Simulation summary

Calculations on MgTiRhAl (F-43m) with WC yield a m_h* (harmonic average over directions) of 1.042 m_0. With DFT (r2SCAN), we obtain for HoCuAl (P-62m) a mass per unit volume of 7.61 g cm⁻³, a decomposition energy (negative if stable) of -56 meV per atom and a Fermi-level density of states of 0.59 per eV per atom. Calculations on BeS (P42/mnm) with DFT-PBEsol yield a bulk modulus B of 89 GPa. As measured, BeS (F-43m) has a bulk modulus of 105 GPa. Calculations on melt-quenched amorphous In0.65Ge0.22Zn0.13O1.545 with r2SCAN+rVV10 (remark: a learned potential made the glass) yield a specific heat capacity in the harmonic approximation at 500 K of 0.461 kJ/(kg K) and a specific heat capacity in the harmonic approximation at 600 K of 0.476 kJ/(kg K). With r2SCAN+rVV10, we obtain for C8H13I2NO (P21) a density of states effective mass for electrons of 5.6 m_0, a conduction band effective density of states N_c at room temperature of 3.4e+20 cm⁻³, an energy distance from the lowest conduction band to the next of 0.13 eV, a valence-band hole effective mass of 17 m_0, a hole density-of-states effective mass of 20 m_0 and a valence band effective density of states N_v at room temperature of 2.2e+21 cm⁻³. With DFT (r2SCAN), we obtain for HfZrTi2P2 (I4mm) an unscreened intraband plasma energy of 3.71 eV, a lowest principal unscreened plasma frequency of 2.12 eV, an energy of the lowest plasmon mode of 19.53 eV, a localized surface plasmon resonance quality factor −ε_1/ε_2 at 633 nm of 0.04, a solar absorptance of an opaque sample of 43 % and a daylight transmission at 10 nm thickness of 24 %. Calculations on CaCu5-type YFe5 with DFT-PBEsol yield an electron-phonon mass enhancement parameter λ of minority-spin carriers of 0.38 and a transport e-ph coupling strength of minority-spin electrons of 0.35. Calculations on Y(CN2)F (P21/m) with DFT (r2SCAN) yield an E_hull of 12 meV per atom, a cohesive energy E_c of 6.31 eV/atom and a mass per unit volume of 4.04 g cm⁻³. Calculations on CO2 (P42/mnm) with SevenNet-0+D3(BJ) (machine-learned potential) yield an average volume per atom of 14.4 Å³ per atom. In experiments on CO2 (Pa-3), the volume is 14.82 Å³/atom (150 K, diffraction). With r2SCAN+U, we obtain for Cs2NaMnF6 (C2/m) a C46 of -1.4 GPa. With DFT (r2SCAN), we obtain for RbNaSO4 (P21/m) a formation energy of -1.99 eV/atom. Calculations on YAlIrO6 (P-31c) with hybrid DFT (HSE06) yield a calculated bandgap of 1.77 eV. With PET-MAD-S 1.6+D3(BJ) (machine-learned potential), we obtain for BaLuO2Cl (P4mm) an average volume per atom of 22.0 Å³ per atom. Calculations on Sr3Fe2O5Cl2 (I4/mmm) with r2SCAN+U shifted to the HSE06 gap yield a static refractive index n(0) of 1.98, an ε_inf of 3.93, a refractive index at 589 nm of 2.04, a zero-frequency electronic birefringence Δn(0) of 0.045, a birefringence value (Δn) at λ = 589 nm of 0.063 and an Abbe number of 21. With r2SCAN shifted to the HSE06 gap, we obtain for BaMnS3 (P63/mmc) a static refractive index n(0) of 3.09, an ε_inf of 9.55, a refractive index at 589 nm of 3.68, a zero-frequency electronic birefringence Δn(0) of 0.314, a birefringence value (Δn) at λ = 589 nm of 0.885 and a direct absorption edge (α = 1 μm⁻¹) of 1.23 eV. Calculations on Ba2NdSbO6 (R-3) (at T = 300 K) with DFT (r2SCAN) yield a lattice contribution to the thermal conductivity along a within one grain of size 100 nm of 1.4 W m-1 K-1, an intragranular κ_lat along the b axis (grain size 100 nm) of 1.4 W m-1 K-1 and an intragranular κ_lat along the c axis (grain size 100 nm) of 1.4 W m-1 K-1. Calculations on NaCuInCl6 (C2) with hybrid DFT (HSE06) yield a largest absolute integrated magnetization in any Cu atomic sphere of 0.69 μ_B. Calculations on SrCa3Se4 (Cmmm) (at T = 300 K) with r2SCAN+rVV10 yield a lattice contribution to the thermal conductivity of 9.9 W m-1 K-1, a κ_L (isotopically pure) of 10 W m-1 K-1, a κ_lat (grain size 100 nm) of 5.7 W m-1 K-1, a lattice thermal diffusivity (D_lat) of 6.8 mm²/s, a C_V/V of 1.47 MJ/(m³ K) and a heat-capacity-weighted anharmonic linewidth-to-frequency ratio in percent of 0.86. With MS0, we obtain for MgSnO3 (R32) a formation energy of -2.27 eV/atom. With r2SCAN+rVV10, we obtain for hexagonal Nb2AlC(0001) grown on triclinic HfZrO4(001) [baddeleyite (001)] (remark: this method failed a lab check: work of separation) an interfacial work of separation of 2.74 J m⁻². Calculations on CuInSiSe4 (I-4) with DFT (r2SCAN) (remark: signs depend on the cell's orientation) yield a second harmonic generation (SHG) coefficient d31 of 49.4 pm/V and a second harmonic generation (SHG) coefficient d14 of 26.1 pm/V. Calculations on Cu2S (Pnma) with DFT (r2SCAN) yield a bulk-to-shear modulus ratio of 3.17, a longitudinal wave speed c_L of 4.04 km/s, a shear wave velocity of 1.90 km/s, an average sound speed v_avg of 2.14 km/s, a Debye temperature (Θ_D) of 258 K and a theoretical minimum κ_L of 0.71 W m-1 K-1. In the lab, Cu2S (α, orthorhombic) shows a Debye temperature of 300 K. With vdW-DF-cx, we obtain for NaAlSi (P4/nmm) ((001) biaxial strain, ε = +2%) (remark: without LO-TO splitting) a highest phonon wavenumber at q = 0 (without LO–TO splitting) of 382 cm-1. With DFT (r2SCAN), we obtain for Y3RuIn3Si2 (P-62m) a mean atoms-in-molecules (AIM) basin volume for Y of 16.4 Å³, a mean atoms-in-molecules (AIM) basin volume for Ru of 23.7 Å³, a mean atoms-in-molecules (AIM) basin volume for In of 22.2 Å³ and a mean atoms-in-molecules (AIM) basin volume for Si of 28.0 Å³. With DFT (r2SCAN), we obtain for SrAu2Al3 (C2/m) a ⟨q_Bader⟩(Sr) of 1.40 e, a ⟨q_Bader⟩(Au) of -2.67 e and a ⟨q_Bader⟩(Al) of 1.31 e. Calculations on a bismuth monovacancy in Bi2WO4(TeO3)2 (C2/c) with hybrid DFT (HSE06) (remark: further charges may be stable) yield a (2+/1+) double donor level below the conduction band of 3.13 eV, a (1+/1−) transition level below the conduction band of 2.99 eV, a (1−/3−) transition level above the valence band of 1.12 eV and a (1−/3−) transition level below the conduction band of 2.79 eV. With r2SCAN shifted to the HSE06 gap, we obtain for KCd2RhF8 (P2/m) a direct absorption edge (α = 1 μm⁻¹) of 4.17 eV, a calculated energy difference ΔE (absorption onset minus band gap) of 0.30 eV, a direct absorption edge (α = 10 μm⁻¹) of 6.81 eV, a coefficient of direct absorption for 589 nm light of 0.00 per μm and an ideal PCE at 0.5 μm absorber thickness (direct transitions only) of 0.0 %. With DFT (r2SCAN), we obtain for Sr2ZnPN (P21/m) a C46 of 3.7 GPa. With SG4, we obtain for RaPtCl6 (R-3m) ((0001) biaxial strain, ε = +1.5%) a strong-absorption onset (α = 10 μm⁻¹) of 2.414 eV, a R(589 nm) of 21.07 %, a refractive index at 589 nm of 2.689, an imaginary part of the refractive index at 589 nm of 0.129, a refractive index at 193 nm of 1.784 and an imaginary part of the refractive index at 193 nm of 0.319. Calculations on ZrSiO4 (I41/amd) with DD-RSH-CAM yield a calculated largest energy gap near the Fermi level of 8.235 eV and a calculated E_LUMO − E_HOMO of 8.235 eV. Experiment gives it a band gap of 6.5 eV (body-centred tetragonal, approximate experimental value). With HSE06+SOC, we obtain for CuSbS3 (R-3) an intrinsic electrical conductivity divided by the relaxation time at 600 K of 0.0017 ×10¹⁸ per Ω m s and an intrinsic electrical conductivity divided by the relaxation time at 900 K of 0.051 ×10¹⁸ per Ω m s. With r2SCAN+U, we obtain for CuPd3O6 (Cmmm) a mean atoms-in-molecules (AIM) basin volume for Cu of 9.6 Å³, a mean atoms-in-molecules (AIM) basin volume for Pd of 12.6 Å³ and a mean atoms-in-molecules (AIM) basin volume for O of 10.3 Å³.